Calculated properties

formula & space group & case & method & remark & result & experimental value \\
\hline
Mn$_3$(P$_2$O$_7$)$_2$ & P$\bar{1}$ & - & HSE06 & - & calculated band gap 0.47 eV & - \\
Rb3AgF7 & P4/mbm & - & r²SCAN & - & magnetic moment 0.00 μB per atom & - \\
Ta$_2$W$_3$Al$_2$ & R$\bar{3}$m & - & r²SCAN & - & formation energy -0.02 eV per atom & - \\
MgCu$_2$SiTe$_4$ & I-42m, tetragonal & negative charge carriers (e⁻) & HSE06 with spin–orbit coupling & - & Seebeck coefficient at 900 K (doping 1e+18 per cm³) -617 μV/K; Seebeck coefficient at 900 K (doping 1e+19 per cm³) -421 μV/K; Seebeck coefficient at 900 K (doping 1e+20 per cm³) -238 μV/K; Seebeck coefficient at 900 K (doping 1e+21 per cm³) -109 μV/K & - \\
AgCuCdSiS$_4$ & I$\bar{4}$ & Li-on-Cd substitution, in the growth regime where the defect forms most readily & r2SCAN with HSE06 band edges & - & formation energy with Fermi level in mid gap 0.04 eV & - \\
monoclinic BaNbF7 & P21/m & - & r²SCAN & - & mean on site force constant (Ba) 95 N/m; mean on site force constant (Nb) 691 N/m; mean on site force constant (F) 137 N/m & - \\
BaLaMgRuO$_6$ & I$\bar{4}$ & - & r²SCAN & - & formation energy -2.65 eV per atom & - \\
ScHfZr$_2$O & P4/mmm & - & r²SCAN & - & formation energy -1.21 eV per atom & - \\
SrV3O7 & Pmmn & - & PBEsol+U & without LO-TO splitting & highest zone-center phonon 1004 cm⁻¹ & - \\
double perovskite La$_2$MgGeO$_6$ & - & vacant La site & r2SCAN with HSE06 band edges & - & zero phonon line (electron capture at charge -2) 4.48 eV; relaxation energy (electron capture at charge -2) 1.20 eV; mean phonon energy (electron capture at charge -2) 53 meV; lower bound on the Huang Rhys factor (electron capture at charge -2) 22.5; classical barrier to nonradiative capture (electron capture at charge -2) 2.25 eV; emission peak if radiative (electron capture at charge -2) 3.28 eV & - \\
C$_{15}$H$_9$F$_5$N$_2$O & P$\bar{1}$ & - & r2SCAN+rVV10 & - & volume 9.7 Å³ per atom & - \\
silver chromium diselenide (AgCrSe$_2$) & R$\bar{3}$m & - & r²SCAN & - & magnetic moment 0.00 μB per atom & AgCrSe2 (hexagonal delafossite-type, polar R3m): saturation moment per atom = 0.7 μB (single crystal, in a saturating field, pulsed-field magnetization) \\
Zr$_2$TiPdN & P4/mmm & - & r²SCAN & - & states at the Fermi level 0.70 per eV per atom & - \\
Sr2CaP4 & Fdd2 & - & r2SCAN+rVV10 & - & formation energy -1.15 eV per atom & - \\
MgAl$_2$Se$_4$/MoSi$_2$N$_4$ vdW heterojunction & - & - & r2SCAN+rVV10 & - & binding energy 15.6 meV/Å²; spacing 3.37 Å; interface dipole 0.0762 eV & - \\
Pd3Al2 & I4/mmm & (110) surface & r²SCAN & - & surface energy 1.44 J/m² & - \\
MgZnTe2 & Cm & - & r2SCAN+rVV10 & - & distance to the next valence band 0.01 eV & - \\
ScVO4 & I41/amd & temperature: 300 & Boltzmann equation in PET-MAD, on a structure that the potential relaxed and DFT didn't & - & mean lattice thermal conductivity at 300 K by the Boltzmann equation in a learned potential 4.19 W/(m K); lattice thermal conductivity in its best direction at 300 K by the Boltzmann equation in a learned potential 4.54 W/(m K); lattice thermal conductivity in its worst direction at 300 K by the Boltzmann equation in a learned potential 4.01 W/(m K); ratio of the best direction's lattice thermal conductivity to the worst's at 300 K by the Boltzmann equation in a learned potential 1.13; mean lattice thermal conductivity with one isotope of each element at 300 K by the Boltzmann equation in a learned potential 4.19 W/(m K); mean width of the phonons, as a share of their frequency, at 300 K by the Boltzmann equation in a learned potential 3.51 % & - \\
silver tetracyanoborate (AgBC$_4$N$_4$) & P$\bar{4}$3m & Al-on-N substitution, 1 out of 16 & PBEsol & - & calculated gap between filled and empty levels 1.405 eV & - \\
BiSbTeSe2 & R3m & - & LDA & - & lattice constant a 4.131 Å; lattice constant c 28.468 Å & a = 4.16, c = 29.41 Å (powder XRD of crushed crystals) \\
Pd$_2$AuSn & P4/mmm & neutral Pd antisite on the Au site, supercell size: 32 atoms & optPBE-vdW & - & density of states within about 0.4 eV of the Fermi level 0.501 states/eV per atom & - \\
SnSbO$_2$I & I4mm & - & HSE06 & - & calculated band gap 2.02 eV & - \\
Ruddlesden-Popper barium orthostannate & I4/mmm & - & r²SCAN & - & volume 16.4 Å³ per atom & volume = 16.17 Å³/atom (diffraction) \\
oP10-iron tetraboride & - & - & r²SCAN & - & formation energy -0.09 eV per atom & - \\